DFT results

Q: What does DFT (r2SCAN) give for Na2ZnGeO4 (Pc) (at 600 K)?
A: The lattice thermal conductivity (a) is 3.3 W/(m K), the lattice thermal conductivity (b) is 2.6 W/(m K) and the lattice thermal conductivity (c) is 3.6 W/(m K).

Q: What does DFT (r2SCAN) give for CsPdAlF6 (Pnma) (at 300 K)?
A: The lattice thermal conductivity is 1.2 W/(m K), the isotopically pure lattice thermal conductivity is 1.2 W/(m K), the lattice thermal conductivity in 100 nm grains is 1.1 W/(m K), the lattice thermal diffusivity is 0.53 mm²/s, the isochoric heat capacity is 2.24 MJ/(m³ K) and the heat capacity weighted anharmonic linewidth percent of frequency is 5.2.

Q: What does r2SCAN+rVV10 give for Pb2O3 (R-3) (at 600 K)?
A: The lattice thermal conductivity is 1.9 W/(m K), the isotopically pure lattice thermal conductivity is 1.9 W/(m K), the lattice thermal conductivity in 100 nm grains is 1.5 W/(m K), the lattice thermal diffusivity is 0.81 mm²/s, the isochoric heat capacity is 2.35 MJ/(m³ K) and the heat capacity weighted anharmonic linewidth percent of frequency is 5.6.

Task: estimate the DFT (r2SCAN) result for ZnPtF6 (R-3) (at 300 K).
Answer: lattice thermal conductivity 6.9 W/(m K), isotopically pure lattice thermal conductivity 6.9 W/(m K), lattice thermal conductivity in 100 nm grains 5.2 W/(m K), lattice thermal diffusivity 2.5 mm²/s, isochoric heat capacity 2.77 MJ/(m³ K) and heat capacity weighted anharmonic linewidth percent of frequency 2.7

Q: What does DFT (r2SCAN) give for SrSi7P10 (P1) (at 300 K)?
A: The lattice thermal conductivity (a) is 1.9 W/(m K), the lattice thermal conductivity (b) is 1.7 W/(m K) and the lattice thermal conductivity (c) is 1.7 W/(m K).

Q: What does DFT (r2SCAN) give for K3DySi2O7 (P6_3/mcm) (at 300 K)?
A: The lattice thermal conductivity is 1.2 W/(m K), the isotopically pure lattice thermal conductivity is 1.2 W/(m K), the lattice thermal conductivity in 100 nm grains is 1.1 W/(m K), the lattice thermal diffusivity is 0.60 mm²/s, the isochoric heat capacity is 2.00 MJ/(m³ K) and the heat capacity weighted anharmonic linewidth percent of frequency is 4.3.

Task: estimate the r2SCAN+U result for BaMn(BO3)2 (R-3) (at 300 K).
Answer: lattice thermal conductivity (a) 8.4 W/(m K), lattice thermal conductivity (b) 8.4 W/(m K) and lattice thermal conductivity (c) 3.3 W/(m K)

Task: estimate the DFT (r2SCAN) result for Zr2Pt2AlBi (I-42d) (at 300 K).
Answer: lattice thermal conductivity (a) 10 W/(m K), lattice thermal conductivity (b) 10 W/(m K) and lattice thermal conductivity (c) 9.2 W/(m K)

Task: estimate the DFT (r2SCAN) result for HfZr2Pt4Sb4 (I-42m) (at 300 K).
Answer: lattice thermal conductivity (a) 8.1 W/(m K), lattice thermal conductivity (b) 8.1 W/(m K) and lattice thermal conductivity (c) 8.1 W/(m K)

Q: What does r2SCAN+U give for Zn2Fe3CrO8 (R-3m) (at 300 K)?
A: The lattice thermal conductivity (a) is 22 W/(m K), the lattice thermal conductivity (b) is 22 W/(m K) and the lattice thermal conductivity (c) is 23 W/(m K).

Task: estimate the DFT (r2SCAN) result for Ca3Al2(SeO3)6 (R-3c) (at 600 K).
Answer: lattice thermal conductivity 1.8 W/(m K), isotopically pure lattice thermal conductivity 1.8 W/(m K), lattice thermal conductivity in 100 nm grains 1.5 W/(m K), lattice thermal diffusivity 0.64 mm²/s, isochoric heat capacity 2.79 MJ/(m³ K) and heat capacity weighted anharmonic linewidth percent of frequency 4.0

Experiment gives GaN (P63mc) a thermal conductivity of 2 W/(cm K) (single crystal, 1e+18 carriers per cm³, in the basal plane, 298 K, n-type, laser flash) and a thermal conductivity of 200 W/(m K) (along c).
Task: estimate the DFT (r2SCAN) result for wurtzite GaN (P6_3mc) (at 300 K).
Answer: lattice thermal conductivity (a) 230 W/(m K), lattice thermal conductivity (b) 230 W/(m K) and lattice thermal conductivity (c) 230 W/(m K)

Experimentally, CaSiO3 (P-1) has a thermal conductivity of 2.6 W/(m K) (wollastonite, ceramic) and a thermal conductivity of 4.03 W/(m K) (wollastonite, polycrystal, 298 K).
Q: What does DFT (r2SCAN) give for wollastonite (CaSiO3) (P-1) (at 300 K)?
A: The lattice thermal conductivity (a) is 4.4 W/(m K), the lattice thermal conductivity (b) is 5.8 W/(m K) and the lattice thermal conductivity (c) is 3.7 W/(m K).

Q: What does r2SCAN+rVV10 give for BaCuScTe2Se (Cmcm) (at 600 K)?
A: The lattice thermal conductivity (a) is 1.6 W/(m K), the lattice thermal conductivity (b) is 0.91 W/(m K) and the lattice thermal conductivity (c) is 1.3 W/(m K).

As measured, KY3F10 (Fm-3m) has a thermal conductivity of 3 W/(m K) (cubic, 300 K).
Q: What does DFT (r2SCAN) give for KY3F10 (Fm-3m) (at 300 K)?
A: The lattice thermal conductivity is 2.9 W/(m K), the isotopically pure lattice thermal conductivity is 2.9 W/(m K), the lattice thermal conductivity in 100 nm grains is 2.2 W/(m K), the lattice thermal diffusivity is 1.1 mm²/s, the isochoric heat capacity is 2.63 MJ/(m³ K) and the heat capacity weighted anharmonic linewidth percent of frequency is 3.7.

Q: What does r2SCAN+U give for InCrVF6 (P312) (at 300 K)?
A: The lattice thermal conductivity is 1.4 W/(m K), the isotopically pure lattice thermal conductivity is 1.4 W/(m K), the lattice thermal conductivity in 100 nm grains is 1.3 W/(m K), the lattice thermal diffusivity is 0.65 mm²/s, the isochoric heat capacity is 2.15 MJ/(m³ K) and the heat capacity weighted anharmonic linewidth percent of frequency is 3.4.

Q: What does DFT (r2SCAN) give for ilmenite CdSnO3 (at 600 K)?
A: The lattice thermal conductivity is 3.9 W/(m K), the isotopically pure lattice thermal conductivity is 4.0 W/(m K), the lattice thermal conductivity in 100 nm grains is 2.8 W/(m K), the lattice thermal diffusivity is 1.3 mm²/s, the isochoric heat capacity is 2.99 MJ/(m³ K) and the heat capacity weighted anharmonic linewidth percent of frequency is 3.8.

Task: estimate the r2SCAN+rVV10 result for Ba3BiN (P63/mmc) (at 300 K).
Answer: lattice thermal conductivity 1.5 W/(m K), isotopically pure lattice thermal conductivity 1.5 W/(m K), lattice thermal conductivity in 100 nm grains 1.3 W/(m K), lattice thermal diffusivity 1.3 mm²/s, isochoric heat capacity 1.18 MJ/(m³ K) and heat capacity weighted anharmonic linewidth percent of frequency 4.2

Q: What does DFT (r2SCAN) give for MgSc2SnO6 (R3) (at 300 K)?
A: The lattice thermal conductivity is 11 W/(m K), the isotopically pure lattice thermal conductivity is 11 W/(m K), the lattice thermal conductivity in 100 nm grains is 5.8 W/(m K), the lattice thermal diffusivity is 4.0 mm²/s, the isochoric heat capacity is 2.73 MJ/(m³ K) and the heat capacity weighted anharmonic linewidth percent of frequency is 1.4.

Q: What does r2SCAN+U give for BaCo2Sn2O7 (C2/m) (at 300 K)?
A: The lattice thermal conductivity is 3.7 W/(m K), the isotopically pure lattice thermal conductivity is 3.7 W/(m K), the lattice thermal conductivity in 100 nm grains is 2.8 W/(m K), the lattice thermal diffusivity is 1.4 mm²/s, the isochoric heat capacity is 2.71 MJ/(m³ K) and the heat capacity weighted anharmonic linewidth percent of frequency is 4.6.

When KMgBi (P4/nmm) is measured, the thermal conductivity is 3.4 W/(m K) (single crystal, in the basal plane, 300 K, steady-state heater and sink).
Task: estimate the r2SCAN+rVV10 result for KMgBi (P4/nmm) (at 300 K).
Answer: lattice thermal conductivity 3.2 W/(m K), isotopically pure lattice thermal conductivity 3.2 W/(m K), lattice thermal conductivity in 100 nm grains 2.1 W/(m K), lattice thermal diffusivity 2.7 mm²/s, isochoric heat capacity 1.21 MJ/(m³ K) and heat capacity weighted anharmonic linewidth percent of frequency 1.5

Task: estimate the r2SCAN+U+rVV10 result for CdI2-type VI2 (P-3m1) (at 300 K).
Answer: lattice thermal conductivity 7.9 W/(m K), isotopically pure lattice thermal conductivity 7.9 W/(m K), lattice thermal conductivity in 100 nm grains 5.3 W/(m K), lattice thermal diffusivity 6.5 mm²/s, isochoric heat capacity 1.23 MJ/(m³ K) and heat capacity weighted anharmonic linewidth percent of frequency 0.90

Task: estimate the DFT (r2SCAN) result for Ag2Al2Se3S (C2) (at 300 K).
Answer: lattice thermal conductivity 0.66 W/(m K), isotopically pure lattice thermal conductivity 0.66 W/(m K), lattice thermal conductivity in 100 nm grains 0.58 W/(m K), lattice thermal diffusivity 0.41 mm²/s, isochoric heat capacity 1.60 MJ/(m³ K) and heat capacity weighted anharmonic linewidth percent of frequency 4.6

Task: estimate the DFT (r2SCAN) result for bornhardtite (Co3Se4) (at 300 K).
Answer: lattice thermal conductivity 17 W/(m K), isotopically pure lattice thermal conductivity 18 W/(m K), lattice thermal conductivity in 100 nm grains 8.5 W/(m K), lattice thermal diffusivity 7.8 mm²/s, isochoric heat capacity 2.15 MJ/(m³ K) and heat capacity weighted anharmonic linewidth percent of frequency 0.36

Task: estimate the DFT (r2SCAN) result for Na3POS3 (Cmc2_1) (at 300 K).
Answer: lattice thermal conductivity (a) 1.1 W/(m K) and lattice thermal conductivity (b) 0.93 W/(m K)

Task: estimate the DFT (r2SCAN) result for NdZnPO (R-3m) (at 600 K).
Answer: lattice thermal conductivity (a) 5.2 W/(m K), lattice thermal conductivity (b) 5.2 W/(m K) and lattice thermal conductivity (c) 2.9 W/(m K)

Task: estimate the r2SCAN+rVV10 result for Ba2GaSbS5 (Pnma) (at 600 K).
Answer: lattice thermal conductivity 0.81 W/(m K), isotopically pure lattice thermal conductivity 0.81 W/(m K), lattice thermal conductivity in 100 nm grains 0.68 W/(m K), lattice thermal diffusivity 0.53 mm²/s, isochoric heat capacity 1.52 MJ/(m³ K) and heat capacity weighted anharmonic linewidth percent of frequency 6.3

Q: What does DFT (r2SCAN) give for ilmenite-type LiAsO3 (at 600 K)?
A: The lattice thermal conductivity is 9.1 W/(m K), the isotopically pure lattice thermal conductivity is 9.1 W/(m K), the lattice thermal conductivity in 100 nm grains is 6.9 W/(m K), the lattice thermal diffusivity is 2.3 mm²/s, the isochoric heat capacity is 3.92 MJ/(m³ K) and the heat capacity weighted anharmonic linewidth percent of frequency is 4.0.

Q: What does r2SCAN+U give for PbFeO(BO3) (Pnma) (at 300 K)?
A: The lattice thermal conductivity is 3.0 W/(m K), the isotopically pure lattice thermal conductivity is 3.0 W/(m K), the lattice thermal conductivity in 100 nm grains is 2.2 W/(m K), the lattice thermal diffusivity is 1.3 mm²/s, the isochoric heat capacity is 2.28 MJ/(m³ K) and the heat capacity weighted anharmonic linewidth percent of frequency is 2.7.

Task: estimate the r2SCAN+rVV10 result for CaMg5Bi4 (P-3m1) (at 300 K).
Answer: lattice thermal conductivity (a) 1.4 W/(m K), lattice thermal conductivity (b) 1.4 W/(m K) and lattice thermal conductivity (c) 1.6 W/(m K)

Task: estimate the DFT (r2SCAN) result for α-Hf2O(PO4)2 (C2/m) (at 600 K).
Answer: lattice thermal conductivity 2.9 W/(m K), isotopically pure lattice thermal conductivity 2.9 W/(m K), lattice thermal conductivity in 100 nm grains 2.4 W/(m K), lattice thermal diffusivity 1.1 mm²/s, isochoric heat capacity 2.75 MJ/(m³ K) and heat capacity weighted anharmonic linewidth percent of frequency 4.0

Task: estimate the DFT (r2SCAN) result for low-temperature Li3AsO4 (at 600 K).
Answer: lattice thermal conductivity (a) 6.8 W/(m K), lattice thermal conductivity (b) 5.4 W/(m K) and lattice thermal conductivity (c) 8.3 W/(m K)